K2ZnTe2 [Ibam] / r²SCAN+rVV10 / band gap pressure coefficient -39.6 meV/GPa / calculated bandgap volume deformation potential αV 0.83 eV / calculated derivative of the smallest direct gap with respect to ln V 0.48 eV / hydrostatic bulk modulus 20.9 GPa
MgZrRhIn [F-43m] / DFT (r2SCAN) / band gap pressure coefficient 13.1 meV/GPa / calculated bandgap volume deformation potential αV -1.63 eV / calculated derivative of the smallest direct gap with respect to ln V -1.46 eV / hydrostatic bulk modulus 124 GPa
Ca2Pt3O8 [R-3m] / DFT (r2SCAN) / band gap pressure coefficient -0.1 meV/GPa / calculated bandgap volume deformation potential αV 0.01 eV / calculated derivative of the smallest direct gap with respect to ln V -0.41 eV / hydrostatic bulk modulus 130 GPa
HfPN3 [C2/c] / DFT (r2SCAN) / band gap pressure coefficient -8.3 meV/GPa / calculated bandgap volume deformation potential αV 1.73 eV / hydrostatic bulk modulus 208 GPa
C24H28O11S2 [C2] / r²SCAN+rVV10 / band gap pressure coefficient -50.2 meV/GPa / calculated bandgap volume deformation potential αV 0.62 eV / calculated derivative of the smallest direct gap with respect to ln V 0.55 eV / hydrostatic bulk modulus 12.3 GPa
CuSbS2 [C2/c] / DFT (r2SCAN) / band gap pressure coefficient -40.8 meV/GPa / calculated bandgap volume deformation potential αV 1.14 eV / hydrostatic bulk modulus 27.9 GPa [measured: CuSbS2 (Pnma): bulk modulus 49 GPa (single crystal, synchrotron single-crystal XRD in neon)]
BaCo2(P2O7)2 [P-1] / r²SCAN+U / band gap pressure coefficient 35.7 meV/GPa / calculated bandgap volume deformation potential αV -2.00 eV / calculated derivative of the smallest direct gap with respect to ln V -2.10 eV / logarithmic volume derivative of the magnetic moment -0.01 / hydrostatic bulk modulus 56.1 GPa
AgCrSe2 [P63/mmc] / DFT (r2SCAN) / band gap pressure coefficient -25.7 meV/GPa / calculated bandgap volume deformation potential αV 1.46 eV / calculated derivative of the smallest direct gap with respect to ln V 3.76 eV / logarithmic volume derivative of the magnetic moment 0.54 / hydrostatic bulk modulus 56.8 GPa [measured: AgCrSe2 (R3m): bulk modulus 57.8 GPa (roughly, at room temperature, from ultrasonic speeds of sound)]
ZrP2O6F2 [P-3m1] / r²SCAN+rVV10 / band gap pressure coefficient -22.7 meV/GPa / calculated bandgap volume deformation potential αV 0.37 eV / calculated derivative of the smallest direct gap with respect to ln V 0.37 eV / hydrostatic bulk modulus 16.4 GPa
jacobsite (MnFe2O4) / r²SCAN+U / band gap pressure coefficient -21.3 meV/GPa / calculated bandgap volume deformation potential αV 3.67 eV / calculated derivative of the smallest direct gap with respect to ln V 3.67 eV / logarithmic volume derivative of the magnetic moment 0.17 / hydrostatic bulk modulus 172 GPa [measured: bulk modulus 185 GPa (spinel)]
CdMn(CO3)2 [R-3] / r²SCAN+U / band gap pressure coefficient 18.4 meV/GPa / calculated bandgap volume deformation potential αV -1.90 eV / calculated derivative of the smallest direct gap with respect to ln V -1.21 eV / logarithmic volume derivative of the magnetic moment 0.04 / hydrostatic bulk modulus 103 GPa
InGa4S7 [Pmn2_1] / r²SCAN+rVV10 / band gap pressure coefficient -31.9 meV/GPa / calculated bandgap volume deformation potential αV 0.88 eV / calculated derivative of the smallest direct gap with respect to ln V 0.56 eV / logarithmic volume derivative of the magnetic moment 0.23 / hydrostatic bulk modulus 27.6 GPa